In the lab, GaN (P63mc) shows a formation enthalpy of -37.7 kcal/mol (N2 equilibrium pressure). At the r2SCAN meta-GGA level, GaN [P42/mnm] shows a formation energy of -0.60 eV atom⁻¹.
At the DFT (PBEsol) level, ZrNbC [P-62m] shows a formation energy of -0.15 eV atom⁻¹.
At the r2SCAN meta-GGA level, KLuO2 [R-3m] shows a formation energy of -3.02 eV atom⁻¹.
According to SevenNet-l3i5 (machine-learned potential), Ru<sub>6</sub>CoCu [Pm-3] has a formation energy of 0.23 eV atom⁻¹.
According to r2SCAN+rVV10, PbBeSTe [I-4m2] (remark: doubtful: it includes the strain energy of another functional's geometry) has a formation energy of -0.21 eV atom⁻¹.
According to r2SCAN+rVV10, YSn<sub>3</sub>Sb<sub>4</sub> [Pm-3m] (remark: doubtful: it includes the strain energy of another functional's geometry) has a formation energy of -0.27 eV atom⁻¹.
According to r2SCAN meta-GGA, In<sub>6</sub>CPN [P-1] has a formation energy of 0.29 eV atom⁻¹.
When Tl3AgTe2 (P21/c) is measured, the formation enthalpy is -149.1 kJ/mol (298 K, EMF). At the r2SCAN+rVV10 level, Tl<sub>3</sub>AgTe<sub>2</sub> [P2<sub>1</sub>/c] shows a formation energy of -0.29 eV atom⁻¹.
At the r2SCAN+U level, AlVBO<sub>4</sub> [Pnma] shows a formation energy of -2.81 eV atom⁻¹.
According to r2SCAN0, BaCdHf7O16 [R3] has a formation energy of -3.58 eV atom⁻¹.
At the r2SCAN meta-GGA level, HfCu2Si2 [Cmcm] shows a formation energy of -0.36 eV atom⁻¹.
According to r2SCAN+rVV10, Sr<sub>2</sub>SnSe<sub>4</sub> [P2<sub>1</sub>/c] has a formation energy of -1.52 eV atom⁻¹.
At the PET-MAD-S 1.6 (machine-learned potential) level, Nb4InGaC2 [P-6m2] shows a formation energy of -0.59 eV atom⁻¹.
At the r2SCAN meta-GGA level, Ti<sub>2</sub>VPt [P4/mmm] shows a formation energy of -0.59 eV atom⁻¹.
At the r2SCAN meta-GGA level, SrCaMg [Pnma] shows a formation energy of -0.02 eV atom⁻¹.
At the r2SCAN meta-GGA level, AcAmB<sub>12</sub> [P4/mmm] shows a formation energy of -0.56 eV atom⁻¹.